Computed values

With r2SCAN meta-GGA, we obtain for HNbRu3 [Pm-3m] a r2SCAN plasma frequency of 7.05 eV, an electrical resistivity of a square nanowire 8 nm wide at 300 K (r2SCAN) of 19.9 uOhm cm, a phonon-limited resistivity at 77 K from the Ziman formula (r2SCAN) of 1.47 uOhm cm, a r2SCAN relative temperature coefficient of the electron-phonon resistivity, d(ln ρ)/dT, at 300 K of 0.381 % per K, a Drude relaxation time at 300 K (r2SCAN) of 8.6 fs and a r2SCAN electrical resistivity anisotropy ratio (max/min) of 1.
With HSEsol, we obtain for disilver sulfide (Ag2S) [Cmcm] a computed minimum direct energy gap of 2.00 eV and a calculated density of 6.74 g/cc. When Ag2S (P21/c) is measured, the band gap is 1.1 eV (approximate value). When Ag2S (α, monoclinic, P21/c) is measured, the density is 7.3 g/cm³.
With r2SCAN+rVV10, we obtain for NaFe4S4 [Cmmm] a calculated density of 3.55 g/cc, an E_compound − E_competing phases of 34 meV atom⁻¹, a cohesive energy E_c of 4.31 eV atom⁻¹ and an electronic density of states at the Fermi level N(E_F) of 0.04 per eV per atom.
With DFT (PBEsol), we obtain for ω-titanium a unit-cell parameter a of 4.514 Å, a unit cell dimension c of 2.800 Å, a calculated density of 4.826 g/cc, a mean NN distance of 2.671 Å, a smallest first-neighbour distance of titanium of 2.606 Å and a first-shell Ti bond distance (max.) of 2.959 Å. Experimentally, Ti (P6/mmm) has a = 4.627, c = 2.83 Å (polycrystal, X-ray diffraction). Experimentally, Ti (α, hcp, P63/mmc) has a density of 4.506 g/cm³ (293 K).